Simulation summary

DFT (r2SCAN) run on tetragonal CuAu6Al in #139 finished: distance to the convex hull = 0.0 meV per atom, atomisation energy per atom = 3.66 eV per atom, DOS at EF = 0.23 per eV per atom, bare electronic specific heat coefficient γ = 4.40 mJ/(mol K²), volumetric mass density = 16.16 g/cc, spin-orbit-corrected formation energy per atom = -0.160 eV per atom
PBEsol+DMFT run on Ir2Cu2SO5 in Cm finished: electronic specific heat coefficient = 20.03 mJ/(mol K²)
DFT (r2SCAN) run on trigonal Sr2MgAg6 in #164 finished: distance to the convex hull = 78 meV per atom, atomisation energy per atom = 2.67 eV per atom, DOS at EF = 0.44 per eV per atom, bare electronic specific heat coefficient γ = 9.45 mJ/(mol K²), volumetric mass density = 6.74 g/cc
DFT (r2SCAN) run on Ca2HfTiO6 in P21/c finished: phonon entropy at 50 K = 9 J/(mol K), phonon entropy at 100 K = 44 J/(mol K), phonon entropy at 200 K = 126 J/(mol K), phonon entropy at 298 K = 198 J/(mol K), phonon entropy at 600 K = 351 J/(mol K), phonon entropy at 1000 K = 473 J/(mol K)
DFT (r2SCAN) run on rhombohedral Cu2CoSn3S8 in #166 finished: distance to the convex hull = 2 meV per atom, atomisation energy per atom = 3.76 eV per atom, DOS at EF = 0.24 per eV per atom, bare electronic specific heat coefficient γ = 8.0 mJ/(mol K²), volumetric mass density = 4.88 g/cc, spin-orbit-corrected formation energy per atom = -0.476 eV per atom
DFT (r2SCAN) run on α-Na2MoO4 finished: phonon entropy at 50 K = 9.1 J/(mol K), phonon entropy at 100 K = 39.2 J/(mol K), phonon entropy at 200 K = 102.9 J/(mol K), phonon entropy at 298 K = 153.3 J/(mol K), phonon entropy at 600 K = 258.3 J/(mol K), phonon entropy at 1000 K = 342.3 J/(mol K) [experiment: standard entropy = 159.7 J/(mol K) (298.15 K, evaluated compilation)]
DFT (r2SCAN) run on tetragonal Ag2MnSnS4 in #121 finished: phonon entropy at 50 K = 58.4 J/(mol K), phonon entropy at 100 K = 124.8 J/(mol K), phonon entropy at 200 K = 226.4 J/(mol K), phonon entropy at 298 K = 297.6 J/(mol K), phonon entropy at 600 K = 431.2 J/(mol K), phonon entropy at 1000 K = 532.0 J/(mol K)
a learned potential, harmonic, at constant volume, without any electrons' part, on a structure that the potential relaxed and DFT didn't run on Ti2Rh6H in Fm-3m finished: constant-volume heat capacity CV at 298 K (MLIP, harmonic approximation) = 196.2 J/(mol K)
r²SCAN+rVV10 run on glassy Ta0.52Ti0.21Nb0.07Te0.2O2.295 (remark: a learned potential made the glass) finished: vibrational entropy S_vib at 300 K = 2.44 k_B per atom, zero-point energy per atom = 70.6 meV per atom
PBEsol+DMFT run on tetragonal NbCoNiAl in #129 finished: electronic specific heat coefficient = 25.400 mJ/(mol K²)
DFT-PBEsol run on Ti2MoPt in Fm-3m finished: lowest zone-center optical phonon frequency (negative if imaginary) = 185.8 cm^-1, αV/3 (300 K) = 7.056 ×10⁻⁶ K⁻¹, average Grüneisen parameter at 300 K = 1.745, isobaric heat capacity at 300 K = 94.00 J/(mol K), S_298.15 = 114.84 J/(mol K)
PBEsol+DMFT run on orthorhombic Nb6MoW3 in #38 finished: electronic specific heat coefficient = 17.86 mJ/(mol K²)
DFT (r2SCAN) run on hexagonal UGa2 in #191 finished: distance to the convex hull = 0.0 meV per atom, atomisation energy per atom = 4.10 eV per atom, DOS at EF = 0.64 per eV per atom, bare electronic specific heat coefficient γ = 4.50 mJ/(mol K²), volumetric mass density = 9.82 g/cc, spin-orbit-corrected formation energy per atom = -0.383 eV per atom [experiment: Sommerfeld coefficient = 11.01 mJ/(mol K²), density = 10.3 g/cm³ (AlB2 type, 298 K, X-ray density, X-ray diffraction), formation enthalpy = -121.2 kJ/mol, or -0.4187 eV/atom (298.15 K, liquid gallium solution calorimetry)]
DFT (r2SCAN) run on hexagonal Mo4GaGeC2 in #187 finished: distance to the convex hull = 72 meV per atom, atomisation energy per atom = 5.65 eV per atom, DOS at EF = 0.51 per eV per atom, bare electronic specific heat coefficient γ = 9.60 mJ/(mol K²), volumetric mass density = 8.60 g/cc
DFT (r2SCAN) run on melt-quenched amorphous W0.58Ta0.37Y0.05 (remark: a learned potential made the glass; some cells are partly ordered) finished: vibrational entropy S_vib at 300 K = 4.74 k_B per atom, zero-point energy per atom = 24.2 meV per atom
DFT (r2SCAN) run on tetragonal La2IrZn7 in #115 finished: distance to the convex hull = 60 meV per atom, atomisation energy per atom = 2.91 eV per atom, DOS at EF = 0.52 per eV per atom, bare electronic specific heat coefficient γ = 12.3 mJ/(mol K²), volumetric mass density = 8.07 g/cc, spin-orbit-corrected formation energy per atom = -0.375 eV per atom
DFT (r2SCAN) run on cubic MgPdPtSn in #216 finished: distance to the convex hull = 35 meV per atom, atomisation energy per atom = 4.37 eV per atom, DOS at EF = 0.34 per eV per atom, bare electronic specific heat coefficient γ = 3.16 mJ/(mol K²), volumetric mass density = 11.02 g/cc, spin-orbit-corrected formation energy per atom = -0.652 eV per atom
DFT (r2SCAN) run on cubic RhPtCuIn in #216 finished: distance to the convex hull = 25 meV per atom, atomisation energy per atom = 4.69 eV per atom, DOS at EF = 0.25 per eV per atom, bare electronic specific heat coefficient γ = 2.36 mJ/(mol K²), volumetric mass density = 13.18 g/cc, spin-orbit-corrected formation energy per atom = -0.325 eV per atom
first-order quasi-harmonic phonons in HSE06 (with r²SCAN's k-mesh correction) run on MgZn2S3 in Cmc21 finished: B_Reuss at 300 K from HSE06 = 67.3 GPa, HSE06 average coefficient of linear thermal expansion between 300 and 1000 K = 7.5 ×10⁻⁶ K⁻¹, average linear thermal expansion coefficient at 300 K (HSE06) = 6.5 ×10⁻⁶ K⁻¹, mode-averaged Gruneisen parameter ⟨γ⟩ from HSE06 at T = 300 K = 0.75, specific heat at constant pressure at 300 K calculated with HSE06 = 135.0 J/(mol K), HSE06-calculated thermal pressure slope αV·KT at 300 K = 1.33 MPa/K
DFT (r2SCAN) run on Ag2Au2Zn in C2/c finished: distance to the convex hull = 34 meV per atom, atomisation energy per atom = 2.91 eV per atom, DOS at EF = 0.27 per eV per atom, bare electronic specific heat coefficient γ = 3.15 mJ/(mol K²), volumetric mass density = 13.4 g/cc, spin-orbit-corrected formation energy per atom = -0.103 eV per atom
DFT (r2SCAN) run on NdZn11 in I41/amd finished: distance to the convex hull = 0.0 meV per atom, DOS at EF = 0.22 per eV per atom, bare electronic specific heat coefficient γ = 6.2 mJ/(mol K²), volumetric mass density = 7.72 g/cc
r²SCAN+rVV10 run on hexagonal Ta2SeS3 in #187 finished: distance to the convex hull = 13 meV per atom, atomisation energy per atom = 5.90 eV per atom, DOS at EF = 0.47 per eV per atom, bare electronic specific heat coefficient γ = 6.66 mJ/(mol K²), volumetric mass density = 7.31 g/cc, spin-orbit-corrected formation energy per atom = -1.129 eV per atom
DFT (r2SCAN) run on monoclinic Ca2ZnMoO6 in #14 finished: phonon entropy at 50 K = 10 J/(mol K), phonon entropy at 100 K = 47 J/(mol K), phonon entropy at 200 K = 131 J/(mol K), phonon entropy at 298 K = 203 J/(mol K), phonon entropy at 600 K = 356 J/(mol K), phonon entropy at 1000 K = 478 J/(mol K)
r²SCAN+rVV10 run on triclinic TlRe3Se4Cl2 in #2 finished: phonon entropy at 50 K = 56 J/(mol K), phonon entropy at 100 K = 133 J/(mol K), phonon entropy at 200 K = 263 J/(mol K), phonon entropy at 298 K = 353 J/(mol K), phonon entropy at 600 K = 521 J/(mol K), phonon entropy at 1000 K = 647 J/(mol K)
DFT (r2SCAN) run on La3Pt4Ga2 in C2/m finished: distance to the convex hull = 64 meV per atom, atomisation energy per atom = 5.57 eV per atom, DOS at EF = 0.58 per eV per atom, bare electronic specific heat coefficient γ = 12.24 mJ/(mol K²), volumetric mass density = 11.06 g/cc, spin-orbit-corrected formation energy per atom = -1.083 eV per atom
DFT (r2SCAN) run on rhombohedral Y3Ni7Cu2 in #166 finished: distance to the convex hull = 0.0 meV per atom, atomisation energy per atom = 4.73 eV per atom, DOS at EF = 0.66 per eV per atom, bare electronic specific heat coefficient γ = 18.7 mJ/(mol K²), volumetric mass density = 7.77 g/cc
DFT (r2SCAN) run on tetragonal NiPdZn6 in #123 finished: distance to the convex hull = 35 meV per atom, atomisation energy per atom = 2.45 eV per atom, DOS at EF = 0.31 per eV per atom, bare electronic specific heat coefficient γ = 5.92 mJ/(mol K²), volumetric mass density = 8.75 g/cc
PET-OMat, harmonic, on a structure that the potential relaxed and DFT didn't run on NiW2O7 in C2/c finished: upper-to-lower edge frequency ratio of the lowest phonon band gap (machine-learning potential, 1 if no gap) = 1.21, zero-point vibrational energy (ZPVE) from a machine-learning interatomic potential = 70.8 meV per atom, harmonic lattice entropy at 298 K from ML force field phonons = 185 J/(mol K)
DFT (r2SCAN) run on orthorhombic La3NiSn7 in #38 finished: distance to the convex hull = 9 meV per atom, atomisation energy per atom = 4.23 eV per atom, DOS at EF = 0.41 per eV per atom, bare electronic specific heat coefficient γ = 10.7 mJ/(mol K²), volumetric mass density = 7.36 g/cc, spin-orbit-corrected formation energy per atom = -0.657 eV per atom
DFT (r2SCAN) run on hexagonal HfTiCAs in #187 finished: distance to the convex hull = 48 meV per atom, atomisation energy per atom = 6.41 eV per atom, DOS at EF = 0.63 per eV per atom, bare electronic specific heat coefficient γ = 5.92 mJ/(mol K²), volumetric mass density = 8.91 g/cc, spin-orbit-corrected formation energy per atom = -1.028 eV per atom
DFT (r2SCAN) run on orthorhombic Ni3PdSi4 in #25 finished: distance to the convex hull = 103 meV per atom, atomisation energy per atom = 4.98 eV per atom, DOS at EF = 0.25 per eV per atom, bare electronic specific heat coefficient γ = 4.80 mJ/(mol K²), volumetric mass density = 6.79 g/cc
DFT (r2SCAN) run on orthorhombic Ba3Mg2Ga2 in #57 finished: distance to the convex hull = 52 meV per atom, atomisation energy per atom = 2.45 eV per atom, DOS at EF = 0.37 per eV per atom, bare electronic specific heat coefficient γ = 6.16 mJ/(mol K²), volumetric mass density = 4.16 g/cc